r²SCAN predicts that intermetallic ZrPtZn<sub>3</sub> [#11] has a volume of 15.7 Å³ per atom.
r²SCAN predicts that Y2ScPd9 [P4/mmm] has a volume of 16.7 Å³ per atom.
HSE06+D3 gives VS<sub>2</sub>H [#160] (+1% strain applied along the [1-100] axis) a volume of 13.1 Å³ per atom.
Experimentally, WO3 (P21/c) at ambient pressure has a volume of 13.22 Å³/atom (diffraction). HSE predicts that tungstic oxide [#60] (under 12 GPa pressure) has a volume of 11.8 Å³ per atom.
r²SCAN predicts that intermetallic Ba<sub>6</sub>IrAu<sub>3</sub> [#14] has a volume of 39.7 Å³ per atom.
Experimentally, BaMnO3 (P63/mmc) has a volume of 13.54 Å³/atom (diffraction). r2SCAN+U predicts that 2H-barium manganese trioxide [#194] has a volume of 13.7 Å³ per atom.
r2SCAN+rVV10 gives manganese zirconium selenide (MnZrSe<sub>3</sub>) [#129] a volume of 23.3 Å³ per atom.
r²SCAN gives intermetallic RuCoAl<sub>2</sub> [#65] a volume of 12.3 Å³ per atom.
r²SCAN gives MgLaCu2 [P63/mmc] (remark: doubtful: it relaxed to a cell whose proportions differ from the given one's by over 8%) a volume of 20.9 Å³ per atom.
r2SCAN+rVV10+SOC predicts that intermetallic Pd<sub>3</sub>In<sub>2</sub>Sn<sub>3</sub> [#166] (under 5 GPa pressure) has a volume of 19.2 Å³ per atom.
r²SCAN predicts that Ag<sub>2</sub>HgSnSTe<sub>3</sub> [#8] (+1.6% biaxial strain parallel to (010)) has a volume of 31.9 Å³ per atom.
When BaSbTe3 (P212121) is measured, the volume is 35.51 Å³/atom (diffraction). HSEsol predicts that BaSbTe<sub>3</sub> [#19] has a volume of 34.6 Å³ per atom.
r²SCAN predicts that intermetallic HfIrSn [#216] has a volume of 21.2 Å³ per atom.
r2SCAN+rVV10 gives sodium neodymium terbium selenide (Na<sub>3</sub>Nd<sub>2</sub>TbSe<sub>6</sub>) [#12] a volume of 26.3 Å³ per atom.
GGA-PBEsol predicts that intermetallic VCu<sub>3</sub> [#139] has a volume of 11.8 Å³ per atom.
r2SCAN+rVV10 predicts that C<sub>23</sub>H<sub>28</sub>N<sub>2</sub>O<sub>5</sub> [#5] has a volume of 8.8 Å³ per atom.
r2SCAN+rVV10+SOC predicts that copper scandium aluminum telluride (CuSc<sub>4</sub>AlTe<sub>8</sub>) [#111] has a volume of 34.4 Å³ per atom.
HSE predicts that Li5NCl2 [Immm] has a volume of 15.3 Å³ per atom.
When Sc2Si2O7 (C2/m) is measured, the volume is 11.47 Å³/atom (diffraction). r²SCAN gives scandium pyrosilicate [#2] a volume of 11.4 Å³ per atom.
In experiments on ZnS (F-43m), the volume is 19.78 Å³/atom (diffraction). r²SCAN gives zinc-blende ZnS [F-43m] a volume of 19.5 Å³ per atom.
r²SCAN gives intermetallic Co<sub>5</sub>Ni [#12] a volume of 10.8 Å³ per atom.
Experiment gives Na2WO4 (Fd-3m) a volume of 13.59 Å³/atom (298 K, diffraction). r2SCAN0 gives disodium tungstate [#227] a volume of 13.2 Å³ per atom.
r²SCAN gives Li2PdPb2 [Fddd] a volume of 21.5 Å³ per atom.
GGA-PBEsol gives Ni6InTe2 [I4mm] a volume of 14.8 Å³ per atom.